[r2SCAN0] Ga4Al2PSb5 (#156): calculated direct gap E_g,dir = 1.074 eV
[DFT-r2SCAN] Ga(NO2)(NO3)4 (C2): electronic dielectric permittivity ε_el (r2SCAN meta-GGA) = 2.44
[DFT-r2SCAN] KNaOsO4 (#82): atomisation energy per atom including spin-orbit effects = 4.47 eV/atom
[DFT-r2SCAN] MgAg5 (#65): elastic shear modulus = 30 GPa, Young's modulus = 81 GPa
[r2SCAN+rVV10] KNH2 (#11): total magnetic moment per atom = 0.00 μB/atom
[DFT-r2SCAN] Sr3Mg2Cu2As4 (P-3m1) (remark: without LO-TO splitting): highest optical phonon frequency at Γ = 290 1/cm
[PET-OMat-S (machine-learned potential)] YCd (#166): cell volume per atom = 26.4 Å^3/atom [experimental value: YCd (Pm-3m): volume 25.72 Å³/atom (diffraction)]
[r2SCAN with spin–orbit coupling] Fe5Pt (#123): MAE/V = 1.51 MJ/m³, magnetic anisotropy energy (MAE) = 0.14 meV per magnetic atom, magnetic anisotropy field H_K = 1.7 T, dimensionless magnetic hardness (κ) = 0.61, BH_max limit = 1026 kJ/m³, spin magnetization = 2.27 T
[r2SCAN with HSE06 band edges] Mg5CdO6 (C2/m), Cd vacancy (remark: further charges may be stable): emission FWHM at 300 K for electron capture in charge state -1 = 0.73 eV
[r2SCAN+rVV10] BaAgAuSe2 (#67): electron m* (∥ b) = 0.19 m_0, effective electron mass in the c direction = 0.49 m_0, effective electron mass in the a direction = 0.79 m_0
[DFT-HSE06] antiperovskite Sr3SbN: calculated E_g = 0.95 eV [experimental value: band gap 1.15 eV (powder, diffuse reflectance)]
[DFT-r2SCAN] Cu3S2Se (#160): formation energy = -0.25 eV/atom
[r2SCAN with HSE06 band edges] RuSi4P4 (P1), As on P's site, site 1a at 0.34 0.23 0.76, in the growth that favours it most: energy of defect formation with the Fermi level at the gap centre = 0.10 eV
[r2SCAN+rVV10] Ba2GaGeN (P21/m): percent a-axis strain at 1% volumetric strain = 0.28, per cent change in b-axis length for a unit-cell volume change of 1 per cent = 0.27, percent expansion of the c axis for 1% volume expansion = 0.48
[HSE06 with spin–orbit coupling] GaGeAsSe (P3m1): undoped thermopower S at 600 K with relaxation time inversely proportional to the DOS = 402 μV K⁻¹, undoped thermopower S at 900 K with relaxation time inversely proportional to the DOS = 337 μV K⁻¹
[r2SCAN+rVV10] tantalum silicon hafnium oxide glass (Si/(Ta+Si+Hf) = 0.36, Hf/(Ta+Si+Hf) = 0.18) (remark: a learned potential made the glass): density = 5.814 g/cm^3, Young's modulus = 78.924 GPa, average coordination number of the cations = 4.995, bond length averaged over all bonds = 1.873 angstrom, formation energy E_f = -3.088 eV/atom
[r2SCAN shifted to the HSE06 gap] Na2LiGaP2 (Ibam): calculated energy difference ΔE (absorption onset minus band gap) = 0.92 eV, photon energy at which the direct absorption coefficient reaches 10 μm⁻¹ = 2.93 eV, absorption coefficient at 589 nm from direct transitions = 0.12 per μm, ideal solar cell efficiency for a 0.5 μm thick absorber with direct absorption only = 8.5 %
[r2SCAN+U] Li2Tl3MoF9 (#164): Mo local moment = 1.13 Bohr magnetons
[DFT-HSE06] Ag2PHSe4 (P1): calculated E_g (direct) = 2.09 eV, calculated band-gap energy (incl. SOC) = 1.95 eV
[DFT-r2SCAN] Hf2SnTiO8 (#35): a = 6.726 angstrom, cell length b = 6.744 angstrom, cell length c = 6.299 angstrom, density = 7.573 g/cm^3, average nearest-neighbor distance = 2.014 angstrom
[r2SCAN+rVV10] La3YSb3 (#5): N(E_F) including spin-orbit coupling = 1.09 per eV per atom
[DFT-r2SCAN] LiGaSe2 (I-42d): density = 4.173 g/cm^3, average nearest-neighbor distance = 2.447 angstrom, a = 5.872 angstrom, cell length c = 10.83 angstrom, average distance from Se to its 4 nearest neighbors = 2.480 angstrom [experimental value: a = 5.861, c = 10.728 Å (powder X-ray diffraction); LiGaSe2 (Pna21): density 4.24 g/cm³ (single crystal, calculated from X-ray cell)]
[r2SCAN+U] KCoTeO6 (#149): conduction-band effective mass parallel to the ab plane = 6.1 m_0, effective electron mass in the c direction = 18 m_0
[DFT-PBEsol] Sc2InSe (#194): calculated E_g = 0.00 eV
[DFT-r2SCAN] Ca5Pt2Au (#140): L* = 81, a* coordinate in CIELAB color space = -2, CIELAB yellow-blue coordinate b* = 11, C* = 11
[DFT-r2SCAN] Y2Rh2In3 (C2/m), (010) surface, ending in Y2Rh2In3 over Y2Rh2In3: vertical relaxation of surface indium (negative towards the centre of the slab) = 0.12 angstrom, vertical relaxation of surface yttrium (negative towards the centre of the slab) = -0.12 angstrom, vertical relaxation of surface rhodium (negative towards the centre of the slab) = -0.22 angstrom
[revTPSS] MoAlGe (#43): total magnetic moment per atom = 0.00 μB/atom
[PET-OMat-S (machine-learned potential)] In6GaP3As4 (R3m): lowest q = 0 optical phonon frequency ν_opt (minus sign if imaginary) = 26.84 1/cm
[DFT-HSE06] HfSiS (#129): calculated band-gap energy (incl. SOC) = 0.00 eV [experimental value: band gap 0 eV (PbFCl-type tetragonal, metallic, no gap)]
[DFT-r2SCAN] Mg2HfO4 (#227), T = 600 K: median mean free path (MFP) of heat-conducting phonons = 60 nm, median group velocity v_g of the heat carriers = 3.6 km/s, median phonon scattering time for heat-carrying modes = 13 ps
[DFT-r2SCAN] MnRhCoSi (#216), Ga atom occupying a Co lattice site, 1 out of 8: DOS within ~0.4 eV of E_F = 0.251 states/eV per atom, spin polarization near the Fermi level = 73.36 %, total spin magnetic moment of the cell = 40 Bohr magnetons, largest on-site spin moment = 3.578 Bohr magnetons
[r2SCAN+U+rVV10] CsRb2TiCl6 (#59): Weiss constant θ = -0.53 K